First-principles data

r²SCAN+rVV10 run on LuBiO4 (#10) finished: formation energy = -1.97 eV per atom
r²SCAN+rVV10 run on AgMnTe2 (Fd-3m) finished: formation energy = -0.30 eV per atom
GGA-PBE run on Cs2UO4 (#139) finished: formation energy = -2.62 eV per atom; vs experimental value: formation enthalpy -1928 kJ/mol (298.15 K)
GGA-PBE run on Ti4CoBi2 (I4/mcm) finished: formation energy = -0.33 eV per atom
optB88-vdW run on ZrWGe2 (#187) (remark: doubtful: it includes the strain energy of another functional's geometry) finished: formation energy = 0.09 eV per atom
r²SCAN run on ZrTcCoZn (#216) finished: formation energy = 0.03 eV per atom
PET-OMAD-S (machine-learned potential) run on chalcopyrite LiGaTe2 (I-42d) finished: formation energy = -0.58 eV per atom
r²SCAN run on BaPb(CO3)2 (Pmm2) finished: formation energy = -1.91 eV per atom
GGA-PBEsol run on Rb2CdIn4As (Pmmn) finished: formation energy = -0.20 eV per atom
GGA-PBEsol run on Y2SnSiO7 (#8) finished: formation energy = -2.92 eV per atom
r²SCAN run on Gd2LuScS6 (#14) finished: formation energy = -2.31 eV per atom
r²SCAN run on Zr3ON3Br (#63) finished: formation energy = -2.19 eV per atom
r²SCAN+rVV10 run on RbIn4IBr4 (#75) finished: formation energy = -0.90 eV per atom
r²SCAN run on RbBaH3 (#129) finished: formation energy = -0.46 eV per atom
r²SCAN+D4 run on PSF3 (#14) finished: formation energy = -2.12 eV per atom
GGA-PBE run on Ta3NbV2N6 (#143) finished: formation energy = -1.11 eV per atom
HSE06 run on RbMn2Zn2As3 (P4mm) finished: formation energy = -0.49 eV per atom
r²SCAN run on LaRuPH (#129) finished: formation energy = -1.09 eV per atom
MS2 run on ordered Al0.25Ga0.75Sb (#215) (remark: doubtful: it includes the strain energy of another functional's geometry) finished: formation energy = -0.15 eV per atom
MACE-MPA-0 (machine-learned potential) run on VAlNAs (#156) (remark: doubtful: it relaxed to a cell whose proportions differ from the given one's by over 8%) finished: formation energy = -0.38 eV per atom
r²SCAN run on LaPO4 (#14) finished: formation energy = -3.30 eV per atom; vs experimental value: formation enthalpy -1994 kJ/mol (powder, 298 K, oxide melt solution calorimetry)
PET-OMat-S (machine-learned potential) run on ordered Hf0.5Ti0.5Ge (#123) finished: formation energy = -0.51 eV per atom
RPBE run on Ta2VB6 (#166) (remark: doubtful: it includes the strain energy of another functional's geometry) finished: formation energy = -0.68 eV per atom
r²SCAN+rVV10 run on Rb4BeP2 (#166) finished: formation energy = -0.49 eV per atom
GGA-PBEsol run on TiTaNb2N4 (P4mm) finished: formation energy = -1.34 eV per atom
r²SCAN run on CsGeCl3 (#160) finished: formation energy = -1.46 eV per atom
r²SCAN+rVV10 run on Cr2S2ICl (Pmm2) finished: formation energy = -1.07 eV per atom
r²SCAN+rVV10 run on Mo3Tc2 (#166) finished: formation energy = 0.07 eV per atom
r²SCAN+U+rVV10 run on Cs2CdVBr6 (Fm-3m) finished: formation energy = -1.51 eV per atom
GGA-PBE run on Li5Bi6 (#71) finished: formation energy = -0.33 eV per atom
r²SCAN run on U4BeSi3 (#6) finished: formation energy = -0.27 eV per atom
r²SCAN+rVV10 run on Mn2CrO6 (#136) finished: formation energy = -2.12 eV per atom